Calculated properties

Calculations on eitelite Na₂MgC₂O₆ with DFT (LDA) yield an elastic constant C33 of 115 GPa, an elastic constant C44 of 26.7 GPa and an elastic constant C66 of 71.2 GPa.
With hybrid DFT (HSE06), we obtain for CaSr3Pd (I4mm) an elastic constant C33 of 23.51 GPa, an elastic constant C44 of 9.88 GPa, a Poisson's ratio (Hill average) of 0.231, a longitudinal speed of sound in a polycrystal of 3.176 km/s, a transverse speed of sound in a polycrystal of 1.879 km/s and an elastic Debye temperature of 174.7 K.
With HSE06+D3, we obtain for reedmergnerite (NaSi₃BO₈) an elastic constant C33 of 124 GPa, an elastic constant C44 of 60.8 GPa and an elastic constant C66 of 40.6 GPa.
With DFT-PBEsol, we obtain for tetragonal Ni₂TiSi₂ (I4/mmm, tetragonal) an elastic constant C33 of 310.9 GPa, an elastic constant C44 of 76.82 GPa, a Poisson's ratio (Hill average) of 0.333, a longitudinal speed of sound in a polycrystal of 6.826 km/s, a transverse speed of sound in a polycrystal of 3.416 km/s and an elastic Debye temperature of 490.1 K.
With DFT-PBEsol, we obtain for tetragonal CuNiZr₄ (P4/mmm, tetragonal) an elastic constant C33 of 164.2 GPa, an elastic constant C44 of 60.67 GPa, a Poisson's ratio (Hill average) of 0.326, a longitudinal speed of sound in a polycrystal of 5.079 km/s, a transverse speed of sound in a polycrystal of 2.583 km/s and an elastic Debye temperature of 326.9 K.
Calculations on Ba3La6Fe2Co (P-31m) with DFT-PBEsol yield an elastic constant C33 of 28.60 GPa, an elastic constant C44 of 7.10 GPa, a Poisson's ratio (Hill average) of 0.316, a longitudinal speed of sound in a polycrystal of 2.440 km/s, a transverse speed of sound in a polycrystal of 1.266 km/s and an elastic Debye temperature of 130.7 K.
With DFT-PBEsol, we obtain for hexagonal ZnLaGe (P6/mmm, hexagonal) an elastic constant C33 of 76.79 GPa, an elastic constant C44 of 42.04 GPa, a Drude plasma energy (mean over directions) of 3.749 eV, a Drude plasma energy (in the basal plane) of 3.795 eV, a Drude plasma energy (along c) of 3.655 eV and a resistivity times mean free path, ρλ (mean over directions) of 16.98 10⁻¹⁶ Ω m².
With DFT-PBEsol, we obtain for Ti2Sn (P63/mmc) an elastic constant C33 of 268.8 GPa, an elastic constant C44 of 54.30 GPa, a Poisson's ratio (Hill average) of 0.280, a longitudinal speed of sound in a polycrystal of 5.620 km/s, a transverse speed of sound in a polycrystal of 3.108 km/s and an elastic Debye temperature of 395.7 K.
Calculations on trigonal ThNa₂As₂ (P3̄m1, trigonal) with DFT (r2SCAN) yield an elastic constant C33 of 62.16 GPa, an elastic constant C44 of 28.69 GPa, a Poisson's ratio (Hill average) of 0.236, a longitudinal speed of sound in a polycrystal of 4.006 km/s, a transverse speed of sound in a polycrystal of 2.356 km/s and an elastic Debye temperature of 261.1 K.
With RPBE, we obtain for tetragonal zirconium silicon sulfide (P4/nmm, tetragonal) an elastic constant C33 of 156 GPa, an elastic constant C44 of 80.7 GPa and an elastic constant C66 of 117 GPa.
Calculations on Zn5S3Te2 (I-4m2) with DFT-PBEsol yield an elastic constant C33 of 84.53 GPa, an elastic constant C44 of 37.77 GPa, a Poisson's ratio (Hill average) of 0.307, a longitudinal speed of sound in a polycrystal of 4.542 km/s, a transverse speed of sound in a polycrystal of 2.398 km/s and an elastic Debye temperature of 283.0 K.
With r²SCAN+U+rVV10, we obtain for CsMnBr3 (P63/mmc) an elastic constant C33 of 46.0 GPa, an elastic constant C44 of 4.1 GPa and an elastic constant C66 of 11.5 GPa. In experiments on CsMnBr3 (P63/mmc), the C33 is 39.3 GPa (single crystal, 298 K, ultrasonic phase comparison) and the C44 is 2.9 GPa (single crystal, 298 K, ultrasonic phase comparison).
With r²SCANh, we obtain for zinc-blende ZnS (F-43m) an elastic constant C33 of 108 GPa, an elastic constant C44 of 50.4 GPa and an elastic constant C66 of 50.4 GPa. In the lab, it shows a C44 of 43.6 GPa (sphalerite, single crystal, 298 K).
Calculations on MgAl2O4 spinel (Fd-3m) with BEEF-vdW yield an elastic constant C33 of 255 GPa, an elastic constant C44 of 144 GPa and an elastic constant C66 of 144 GPa. As measured, MgAl2O4 (Fd-3m) has a C44 of 157.58 GPa (spinel, single crystal, 298 K).
With r²SCAN+rVV10, we obtain for α-CsCl (Pm-3m) an elastic constant C33 of 40.5 GPa, an elastic constant C44 of 12.0 GPa and an elastic constant C66 of 12.0 GPa. In experiments on it, the C44 is 8.04 GPa (CsCl type, single crystal, 298 K, adiabatic).
With DFT-PBEsol, we obtain for YRhZn (P-62m) an elastic constant C33 of 136.7 GPa, an elastic constant C44 of 52.58 GPa, a Poisson's ratio (Hill average) of 0.355, a longitudinal speed of sound in a polycrystal of 4.534 km/s, a transverse speed of sound in a polycrystal of 2.149 km/s and an elastic Debye temperature of 273.3 K.
With DFT (r2SCAN), we obtain for CeRhAs (Pnma) an elastic constant C33 of 210 GPa, an elastic constant C44 of 28.3 GPa and an elastic constant C66 of 38.1 GPa.
With hybrid DFT (HSE06), we obtain for InPO2 (R-3m) an elastic constant C33 of 346.5 GPa, an elastic constant C44 of 53.63 GPa, a Poisson's ratio (Hill average) of 0.318, a longitudinal speed of sound in a polycrystal of 6.398 km/s, a transverse speed of sound in a polycrystal of 3.306 km/s and an elastic Debye temperature of 460.6 K.
Calculations on trigonal Bi₂MgO₆ (P3̄1m, trigonal) with DFT (r2SCAN) yield an elastic constant C33 of 121.3 GPa, an elastic constant C44 of 52.18 GPa, a Poisson's ratio (Hill average) of 0.297, a longitudinal speed of sound in a polycrystal of 4.820 km/s, a transverse speed of sound in a polycrystal of 2.592 km/s and an elastic Debye temperature of 367.6 K.
Calculations on MnP-type nickel monosilicide (Pnma, orthorhombic) with DFT (LDA) yield an elastic constant C33 of 257 GPa, an elastic constant C44 of 122 GPa and an elastic constant C66 of 147 GPa.
With BLYP, we obtain for epsilon-iron monosilicide an elastic constant C33 of 287 GPa, an elastic constant C44 of 134 GPa and an elastic constant C66 of 134 GPa. As measured, it has a C44 of 125.2 GPa (single crystal, 300 K).
Calculations on Ru2PtNiAl4 (P4mm) with DFT (r2SCAN) yield an elastic constant C33 of 362.9 GPa, an elastic constant C44 of 108.4 GPa, a Poisson's ratio (Hill average) of 0.284, a longitudinal speed of sound in a polycrystal of 6.175 km/s, a transverse speed of sound in a polycrystal of 3.393 km/s and an elastic Debye temperature of 476.8 K.
Calculations on tetragonal CuK₅O₂Te (P4/mmm, tetragonal) with DFT-PBEsol yield an elastic constant C33 of 51.18 GPa, an elastic constant C44 of 7.68 GPa, a Poisson's ratio (Hill average) of 0.301, a longitudinal speed of sound in a polycrystal of 3.810 km/s, a transverse speed of sound in a polycrystal of 2.032 km/s and an elastic Debye temperature of 222.1 K.
Calculations on tetragonal NiPt₂Y₃ (P4/mmm, tetragonal) with optPBE-vdW yield an elastic constant C33 of 163.0 GPa, an elastic constant C44 of 34.88 GPa and a Poisson's ratio (Hill average) of 0.333.